{"formula": "LaNaNiO6Ru", "sg": "Pc", "xc": "r2SCAN+U", "remark": "the magnetic order is undecided", "maximum magnetic moment on an individual atom [Bohr magnetons]": 1.65, "spontaneous magnetization [T]": 0.00, "absolute value of the spin polarization at E_F [%]": 100, "energy of the lowest non-ferromagnetic order relative to the ferromagnetic state [meV per magnetic atom]": -1}
{"formula": "Se2Ta3", "sg": "I4/mmm", "xc": "PBEsol", "electron-phonon resistivity at 300 K [μΩ·cm]": 27.4}
{"formula": "AsF6Rb", "sg": "R-3", "xc": "r2SCAN+rVV10", "mean atomic volume [A^3/atom]": 14.3}
{"formula": "K2SnBi", "sg": "P4/mmm", "xc": "r2SCAN+rVV10", "mean atomic volume [A^3/atom]": 32.3}
{"formula": "FeHfO6Sr2", "sg": "I-4c2", "xc": "r2SCAN+U", "computed direct gap E_g^dir [eV]": 0.57}
{"formula": "Al2CaP2", "sg": "R-3m", "xc": "r2SCAN", "net magnetization [μB per atom]": 0.00}
{"formula": "Ta2SiB2", "sg": "P4/mbm", "xc": "PBE", "ρ [g/cc]": 11.86, "E_hull (compound itself excluded from the hull) [meV/atom]": 321, "cohesive energy [eV per atom]": 7.03, "density of states at the Fermi energy [per eV per atom]": 0.62}
{"formula": "Au2Cu4O7", "sg": "C2", "xc": "r2SCAN", "ρ [g/cc]": 7.90, "cohesive energy [eV per atom]": 3.75}
{"formula": "Cu6I4S", "sg": "P3m1", "xc": "r2SCAN+D3", "enthalpy of formation [eV per atom]": -0.11}
{"formula": "Au3Na2RbSb2", "sg": "R-3m", "xc": "r2SCAN", "net magnetization [μB per atom]": 0.00}
{"formula": "B4MgMo", "sg": "Cmmm", "xc": "r2SCAN", "computed band gap [eV]": 0.00}
{"formula": "NSr2Tl2", "sg": "Pmmn", "xc": "rev-vdW-DF2", "ρ [g/cc]": 7.53, "E_hull (compound itself excluded from the hull) [meV/atom]": 4, "density of states at the Fermi energy [per eV per atom]": 0.25}
{"formula": "ordered GaSe0.5S0.5", "sg": "P-3m1", "case": "ultrathin sheet, 4-layer stack", "xc": "LDA", "cleaving energy [J/m2]": 0.14}
{"formula": "KO8V4", "sg": "I4/m", "case": "double counting: following, kelvin: 600", "xc": "PBEsol+DMFT at 600 K, paramagnetic", "paramagnetic DMFT band gap [eV]": 0.0, "DMFT quasiparticle mass enhancement m*/m_b": 3.1, "DMFT electronic specific heat coefficient per formula unit [mJ/(mol K²)]": 114.8, "largest long-time local moment (z component, paramagnetic DMFT) [Bohr magnetons]": 1.1, "highest DMFT-calculated instantaneous local moment along the quantization axis [Bohr magnetons]": 1.68}
{"formula": "Te12Th3Y4", "sg": "Cm", "xc": "r2SCAN+rVV10", "mean atomic volume [A^3/atom]": 37.0}
{"formula": "Ir3Nb", "sg": "Pm-3m", "measured": "volume 14.72 Å³/atom (diffraction)", "xc": "PBEsol, at 300 K with vibrations", "PBEsol volume at 300 K including vibrational effects [A^3/atom]": 14.71}
{"formula": "AsF6NS2", "sg": "C2/m", "measured": "density 2.66 g/cm³ (monoclinic, single crystal, 293 K, X-ray density, X-ray diffraction)", "xc": "optB86b-vdW", "ρ [g/cc]": 2.81, "E_hull (compound itself excluded from the hull) [meV/atom]": 55}
{"formula": "FeI2", "sg": "C2/m", "case": "double counting: following, kelvin: 600", "xc": "PBEsol+DMFT at 600 K", "magnetic-ion contribution to the states at the poorer edge of that gap [%]": 84}
{"formula": "H2S3O4Cl8", "sg": "C2", "xc": "r2SCAN+D4", "ρ [g/cc]": 1.88}
{"formula": "ZnGeN2", "sg": "R-3m", "case": "-2.4% biaxial strain in the (0001) plane", "xc": "PET-MAD-S 1.6+D3(BJ) (machine-learned potential)", "minimum optical phonon frequency ω_min at the Γ point (imaginary modes negative) [cm^-1]": 118.7, "lattice thermal conductivity (κ_xx + κ_yy + κ_zz)/3 at 300 K [W m-1 K-1]": 11.22, "300 K lattice thermal conductivity (LTC) transverse to the c axis [W m-1 K-1]": 12.97, "lattice thermal conductivity parallel to c (300 K) [W m-1 K-1]": 7.716, "mean phonon thermal conductivity κ_ph at 300 K, excluding phonon-isotope scattering [W m-1 K-1]": 11.58}
{"formula": "Li3NaO12Ta4", "sg": "Im-3", "xc": "r2SCAN+rVV10", "ρ [g/cc]": 7.44, "cohesive energy [eV per atom]": 6.63}
{"formula": "CsCl-type MgTl", "xc": "RPBE", "N(E) within ~0.4 eV of E_F [states/eV per atom]": 0.426}
{"formula": "Cs2H6Ni", "sg": "Fm-3m", "xc": "the Bethe-Salpeter equation (on r2SCAN's bands)", "Bethe-Salpeter binding energy E_b of the first singlet exciton [eV]": 2.693, "splitting between the lowest singlet and the lowest bright exciton [meV]": 1753, "total oscillator strength density of the lowest-lying bright exciton [per nm³]": 5.41, "singlet–triplet energy gap ΔE_ST [meV]": 402.9}
{"formula": "O3V2", "sg": "Ibca", "measured": "O3V2 (R-3c): cohesive energy 6.21 eV per atom (heats of formation); O3V2 (corundum, R-3c): density 4.87 g/cm³ (given as specific gravity)", "xc": "r2SCAN", "ρ [g/cc]": 4.85, "E_hull (compound itself excluded from the hull) [meV/atom]": 20, "cohesive energy [eV per atom]": 6.20, "density of states at the Fermi energy [per eV per atom]": 0.35}
{"formula": "Br2Pb", "sg": "Cmce", "case": "ultrathin sheet, 3-layer stack", "xc": "rev-vdW-DF2", "mean nearest-neighbour (NN) spacing [angstrom]": 3.053, "vertical distance between the top and bottom atoms [angstrom]": 16.58, "average layer-to-layer distance [angstrom]": 6.580}
{"formula": "Cl4K2Mg", "sg": "I4/mmm", "xc": "r2SCAN", "enthalpy of formation [eV per atom]": -2.21}
{"formula": "LiMg2Pd", "sg": "Fm-3m", "xc": "r2SCAN", "mean atomic volume [A^3/atom]": 16.8}
{"formula": "CuO5Ti2", "sg": "C2/m", "xc": "r2SCAN", "ρ [g/cc]": 4.42, "E_hull (compound itself excluded from the hull) [meV/atom]": 167}
{"formula": "Na2RuTaO6", "sg": "P21/c", "xc": "r2SCAN", "maximum altermagnetic splitting ΔE_max [eV]": 0.14, "average altermagnetic spin splitting [eV]": 0.019, "energy gain of the most stable altermagnetic configuration over the lowest non-altermagnetic one [meV per magnetic atom]": 2.0}
{"formula": "BaGeH", "sg": "Cmcm", "xc": "r2SCAN+rVV10, for the best-conducting or the mean polarisation", "photon energy at which the interband ε_2 reaches 1 for the best-conducting or the mean polarization [eV]": 0.55, "lowest plasmon energy ħω_p (highest-conductivity or averaged polarization) [eV]": 1.40}
{"formula": "Al5MoNbTi", "sg": "P4/mmm", "xc": "PBEsol", "lattice parameter a [angstrom]": 3.896, "cell length c [angstrom]": 8.219, "ρ [g/cc]": 4.946, "mean nearest-neighbour (NN) spacing [angstrom]": 2.755}
{"formula": "ordered Sc0.5In0.5N", "sg": "P-4m2", "xc": "revPBE", "electron effective mass m* [m_e]": 0.28}